First-principles data

copper(II) metavanadate (CuV2O6) (space group P$\bar{1}$, #2)
functional: harmonic phonons (r2SCAN+U, with PBEsol+U's Born charges)
zero-point energy (r2SCAN+U): 75.8 meV/atom
r2SCAN+U vibrational entropy S$_{vib}$ at 298 K: 168.3 J/(mol K)
harmonic lattice specific heat at T = 298 K at the r²SCAN+U level: 162.0 J/(mol K)
experiment: heat capacity = 175.1 J/(mol K) (powder, 320 K, DSC)